First-principles data

At the GGA-PBEsol level, RuZn5 (Immm) shows a bulk modulus of 142 GPa. At the r2SCAN+rVV10 level, Y$_4$AuAsTe$_2$ (P2/m) shows an elastic constant (C11) of 109 GPa, an elastic constant (C12) of 38.4 GPa, an elastic constant (C13) of 57.2 GPa, an elastic constant (C22) of 120 GPa, an elastic constant (C23) of 54.4 GPa and an elastic constant (C33) of 95.7 GPa. According to r2SCAN+rVV10, NH4I (P4/nmm) has an electron density of states mass of 0.30 m_e, an effective density of conduction states at 300 K of 4.2e+18 per cm³, a distance to the next conduction band of 0.37 eV, a hole mass of 1.2 m_e, a hole density of states mass of 2.7 m_e and an effective density of valence states at 300 K of 1.1e+20 per cm³. According to HSE06, Rb2RuO4 (Pnma) has a calculated band gap of 2.69 eV. According to HSE06, TaV4Mo (Cmmm) has a density of states within about 0.2 eV of the Fermi level of 0.870 states/eV per atom. At the an estimate of Ce³⁺'s light (PBEsol ΔSCF and a learned potential's force constants, scaled to measurement) level, ordered LiBaMgAlGe$_{0.5}$Si$_{0.5}$N$_4$ (P$\bar{4}$) shows an estimated energy of Ce³⁺'s 5d-4f emission of 1.73 eV. According to r2SCAN+rVV10, C22H38N2O6S2 (P-1) has an electrons per atom (filled shells, N 2p) of 3.6, a band centre from the valence band top (filled shells, N 2p) of -7.02 eV, an electrons per atom (filled shells, S 3p) of 1.5 and a band centre from the valence band top (filled shells, S 3p) of -6.59 eV. At the r2SCAN+rVV10 level, ScPSe3S (P-1) shows a field gradient Vzz (S) of 17.5 ×10²¹ V/m², a field gradient's asymmetry (S) of 0.11, a quadrupole coupling size (S) of 29.3 MHz and a highest NQR line (S) of 14.7 MHz. At the r²SCAN level, Zn$_3$MnVN$_4$ (zinc manganese vanadium nitride) (P$\bar{4}$2$_1$m) shows a formation energy of -0.44 eV/atom. At the r2SCAN+rVV10 level, Cu$_3$SbTe$_4$ (I$\bar{4}$2m) shows a density of 6.23 g/cm³, an energy above competing phases of 28 meV/atom, a cohesive energy of 3.21 eV/atom and a states at Fermi level of 0.25 per eV per atom. At the r²SCAN level, PrRu4Sb12 (Im-3) shows a field gradient's asymmetry (Sb) of 0.42, a quadrupole coupling size (Sb) of 250 MHz and a highest NQR line (Sb) of 72.6 MHz. According to r2SCAN+rVV10 shifted to the HSE06 gap, CsBeScSe$_3$ (cesium beryllium scandium selenide) (Cmcm) has a refractive index at 589 nm (along a) of 2.63, a refractive index at 589 nm (along b) of 2.36 and a refractive index at 589 nm (along c) of 2.55. At the r²SCAN level, PbPtNpO$_6$ (lead platinum neptunium oxide) (P$\bar{3}$1c) shows an electron mass (in the ab plane) of 7.5 m_e. According to r2SCAN+rVV10, amorphous Si89La11 oxide (remark: a learned potential made the glass) has an electronic dielectric constant of 2.37 and a static dielectric constant of 5.58. At the r²SCAN level, Ba2IrO4 (I4/mmm) shows a highest mode slope of 12.0 cm-1/GPa, a highest mode Gruneisen parameter of 2.71, a least Gruneisen parameter of modes from 50 cm-1 of 0.44 and a bulk modulus of 124 GPa. According to r2SCAN+U, FeTiMoO$_6$ (iron titanium molybdenum oxide) (P4$_2$nm) has a field gradient Vzz (Fe) of 15.0 ×10²¹ V/m², a field gradient's asymmetry (Fe) of 0.50, a field gradient Vzz (Ti) of -0.79 ×10²¹ V/m², a field gradient's asymmetry (Ti) of 0.81, a quadrupole coupling size (Ti) of 4.73 MHz and a highest NQR line (Ti) of 0.943 MHz. At the HSE06 level, Zr$_2$N$_2$Po (P6$_3$/mmc) shows a volume of 17.2 Å³/atom. According to r2SCAN+rVV10, the Ca-Pt-Ga compound Ca$_2$PtGa (R3m) has a states at the Fermi level of 0.59 per eV per atom. At the HSE06 with spin–orbit coupling level, conduction electrons in Ag$_3$InAl$_2$Se$_6$ (silver indium aluminum selenide) (I$\bar{4}$) shows a Seebeck coefficient at 600 K (doping 1e+18 per cm³) of -348 μV/K, a Seebeck coefficient at 600 K (doping 1e+19 per cm³) of -165 μV/K and a Seebeck coefficient at 600 K (doping 1e+20 per cm³) of -47 μV/K. According to r2SCAN+rVV10, a random alloy of HgSe0.238Te0.762 (P3221) has a volume of 29.8 Å³/atom. According to r²SCAN, the Ta-Nb-Mo compound TaNbMo (Fmm2) has a plasma frequency of 7.55 eV, a rms Fermi velocity of 6.63 ×10⁵ m/s, a resistivity times mean free path of 6.17 ×10⁻¹⁶ Ω m², a lowest plasma frequency of 7.04 eV, a highest plasma frequency of 8.35 eV and a resistivity times mean free path along best axis of 5.03 ×10⁻¹⁶ Ω m². At the r²SCAN level, beta-thallium metal shows a colour CIELAB (L*) of 89, a colour CIELAB (a*) of 0.00, a colour CIELAB (b*) of -3 and a colour CIELAB (C*) of 3. According to an independent-particle absorption spectrum (r2SCAN, shifted to HSE06's gap), t-hafnia (gap: HSE06, wavelength: 589, thickness: 500) has a calculated height of the onset of absorption above the band gap of 0.09 eV, a refractive index at 589 nm of 2.14 and a birefringence at 589 nm of 0.094. As measured, HfO2 (phase not stated) has a refractive index of 1.95 (infrared). According to r²SCAN, YPt3Al2 (P63/mmc) has a calculated band gap of 0.00 eV.